Simulation summary

Compound, Symmetry, System, experiment, Method, Remark, Result
γ-CuTi, -, -1.2% biaxial strain in the (110) plane, -, DFT-r2SCAN, -, density of electronic states g(E) within roughly 0.2 eV on either side of the Fermi level 0.563 states/eV per atom; mean magnitude of the group velocity on the Fermi surface 3.974 10⁵ m/s; E(ε) − E(0) 3.645 meV/atom; ⟨σ∥⟩ (tension positive) -3.593 GPa
hexagonal beryllium (Be), "P6_3/mmc, no. 194", -, "shear modulus 147 GPa (isotropic), Young's modulus 287 GPa (293 K), C11 299 GPa (single crystal), C12 26.7 GPa (single crystal, 298 K, adiabatic), C13 14 GPa (single crystal, 300 K)", DFT-PBEsol, -, density of electronic states g(E) within roughly 0.2 eV on either side of the Fermi level 0.059 states/eV per atom; GH 158.4 GPa; Hill Young's modulus EH 333.5 GPa; elastic tensor component C11 317.8 GPa; elastic tensor component C12 31.31 GPa; elastic tensor component C13 10.39 GPa
cubic intermetallic ScNi, "Pm-3m, no. 221", at 12 GPa, -, LDA (VWN), -, density of electronic states g(E) within roughly 0.2 eV on either side of the Fermi level 0.600 states/eV per atom; mean magnitude of the group velocity on the Fermi surface 6.391 10⁵ m/s
trigonal Al2BSb3, "P3m1, no. 156", -, -, BLYP, -, density of electronic states g(E) within roughly 0.2 eV on either side of the Fermi level 0.044 states/eV per atom
hexagonal intermetallic YZnSn, "P6_3mc, no. 186", on the lattice of YAuSn, -, DFT (LDA), -, density of electronic states g(E) within roughly 0.2 eV on either side of the Fermi level 0.488 states/eV per atom
NiAs-type palladium antimonide, -, -, -, DFT-PBEsol, doubtful, density of electronic states g(E) within roughly 0.2 eV on either side of the Fermi level 0.466 states/eV per atom; mean magnitude of the group velocity on the Fermi surface 7.599 10⁵ m/s
trigonal VTi2CN2, "P3m1, no. 156", -, -, DFT-PBEsol, -, density of electronic states g(E) within roughly 0.2 eV on either side of the Fermi level 0.442 states/eV per atom; GH 208.1 GPa; Hill Young's modulus EH 508.2 GPa; elastic tensor component C11 570.9 GPa; elastic tensor component C12 151.8 GPa; elastic tensor component C13 185.8 GPa
hexagonal close-packed lutetium, -, at 2 GPa, -, DFT-PBE, -, density of electronic states g(E) within roughly 0.2 eV on either side of the Fermi level 1.658 states/eV per atom
gold (Au), -, at 3 GPa, -, DFT-PBE, -, density of electronic states g(E) within roughly 0.2 eV on either side of the Fermi level 0.291 states/eV per atom; mean magnitude of the group velocity on the Fermi surface 13.19 10⁵ m/s
tetragonal intermetallic LiCaMg2, "P4/mmm, no. 123", "(110) facet, 10.2 Å film", -, DFT-PBEsol, doubtful, density of electronic states g(E) within roughly 0.2 eV on either side of the Fermi level 0.819 states/eV per atom
trigonal tungsten molybdenum nitride (WMoN2), "P-3m1, no. 164", -, -, revTPSS, -, density of electronic states g(E) within roughly 0.2 eV on either side of the Fermi level 0.429 states/eV per atom; mean magnitude of the group velocity on the Fermi surface 7.461 10⁵ m/s
copper (Cu), -, at 6 GPa, -, DFT-PBE, -, density of electronic states g(E) within roughly 0.2 eV on either side of the Fermi level 0.299 states/eV per atom; mean magnitude of the group velocity on the Fermi surface 10.97 10⁵ m/s
MoP, P-6m2, at 8 GPa, -, DFT-PBE, -, "density of electronic states g(E) within roughly 0.2 eV on either side of the Fermi level 0.376 states/eV per atom; mean magnitude of the group velocity on the Fermi surface 6.396 10⁵ m/s; unscreened plasma energy averaged over polarisation directions 5.593 eV; ωp (basal plane) 5.279 eV; intraband plasma energy for polarisation parallel to the c axis 6.172 eV; bulk resistivity × MFP, directional mean 10.98 10⁻¹⁶ Ω m²"
AlB2-type vanadium diboride, "P6/mmm, no. 191", -, -, DFT-r2SCAN, -, density of electronic states g(E) within roughly 0.2 eV on either side of the Fermi level 0.383 states/eV per atom; mean magnitude of the group velocity on the Fermi surface 5.080 10⁵ m/s
shandite Sn2Ni3S2, -, -2.4% uniaxial strain along [0001], -, DFT (LDA), -, density of electronic states g(E) within roughly 0.2 eV on either side of the Fermi level 0.468 states/eV per atom; E(ε) − E(0) 4.474 meV/atom; axial stress under uniaxial loading (tensile positive) -4.089 GPa
tetragonal intermetallic WMoAgAl5, "P4/mmm, no. 123", -, -, DFT-PBEsol, doubtful, density of electronic states g(E) within roughly 0.2 eV on either side of the Fermi level 0.157 states/eV per atom